First-principles data

* double perovskite CoMnO6Y2: r²SCAN+U and HSE06 static dielectric constant ε0 17.5 [experiment: static permittivity = 16 (polycrystal, infrared reflectivity)]
* rhombohedral Ag3KRb2Sb2 (R-3m): DFT (r2SCAN) static dielectric constant ε0 13.2
* Gd2MoO6 (I41/acd): r²SCAN and HSE06 static dielectric constant ε0 15.4
* tetragonal HgK2Se4Si (I-42m): DFT (PBEsol) static dielectric constant ε0 10.9
* rhombohedral CoF6Mg2 (R3): r²SCAN+U and HSE06 static dielectric constant ε0 4.8
* monoclinic B2BaO5Zn (C2): DFT (r2SCAN) static dielectric constant ε0 7.6
* cubic GeS8V4 (F-43m): r²SCAN+U and PBEsol+U static dielectric constant ε0 14.3 [experiment: static permittivity = 13.2 (lacunar spinel, far-infrared spectroscopy)]
* triclinic Ca2O8Se3 (P-1): DFT (r2SCAN) static dielectric constant ε0 8.3